Compound	Space group	Case	Method	Result	lab value
Ba3PtGe3	C2/m	-	r²SCAN	electrons per atom (filled shells, Ba 5p) 6.0; band centre from the Fermi level (filled shells, Ba 5p) -13.86 eV; electrons per atom (filled shells, Pt 5d) 9.1; band centre from the Fermi level (filled shells, Pt 5d) -3.26 eV; electrons per atom (filled shells, Ge 4s) 1.6; band centre from the Fermi level (filled shells, Ge 4s) -8.06 eV	-
monoclinic NaBS2O8	P2/c	300 K	r²SCAN	isochoric heat capacity 1.94 MJ/(m³ K)	-
orthorhombic Y3Au4Zn2	Amm2	-	r²SCAN	electrons per atom (filled shells, Y 4d) 2.3; band centre from the Fermi level (filled shells, Y 4d) -2.60 eV; electrons per atom (filled shells, Au 5d) 9.6; band centre from the Fermi level (filled shells, Au 5d) -5.10 eV; electrons per atom (filled shells, Zn 3d) 10; band centre from the Fermi level (filled shells, Zn 3d) -7.35 eV	-
monoclinic AsP	C2/m	-	PBEsol	theoretical band gap 0.0 eV	AsP (alloy, Cmce): band gap 0.23 eV (FTIR absorption)
triclinic ordered Li0.5Na0.5PbBr2.5Cl0.5	P1	-	PET-OMat-S+D3(BJ) (machine-learned potential)	transverse speed of sound in a polycrystal 1.227 km/s; elastic Debye temperature 132.3 K	-
orthorhombic Cd(BrO3)2·2H2O	P2_12_12_1	-	r2SCAN+rVV10	nearest neighbours (H–O) 0.98 Å; nearest neighbours (Br–O) 1.66 Å; nearest neighbours (Cd–O) 2.30 Å	-
BaAlNpO6	P312	-	r²SCAN	mean Bader charge (Ba) 1.70 e; mean Bader charge (Al) 2.59 e; mean Bader charge (Np) 2.90 e; mean Bader charge (O) -1.20 e	-
C2/m MgMoO4(010)/R-3m KNdTe2(10-14) junction	-	-	r2SCAN+rVV10	work of separation 0.29 J/m²; shortest distance across 2.57 Å; interface dipole -0.08 eV	-
cubic Rb2ZnSnF6	Fm-3m	-	HSE06	theoretical band gap 4.5 eV	-
VWRh6	P-6m2	-	r²SCAN	colour CIELAB (L*) 87; colour CIELAB (a*) -1; colour CIELAB (b*) -1; colour CIELAB (C*) 1	-
Cs4Tc6Se13	C2/c	-	r2SCAN+rVV10	mean Bader basin volume (Cs) 37.3 Å³; mean Bader basin volume (Tc) 13.5 Å³; mean Bader basin volume (Se) 31.3 Å³	-
C3H4AgN3	Pna21	electrons	HSE06 with spin–orbit coupling	Seebeck coefficient at 600 K (doping 1e+18 per cm³) -720 μV/K; Seebeck coefficient at 600 K (doping 1e+19 per cm³) -522 μV/K; Seebeck coefficient at 600 K (doping 1e+20 per cm³) -326 μV/K; Seebeck coefficient at 600 K (doping 1e+21 per cm³) -140 μV/K	-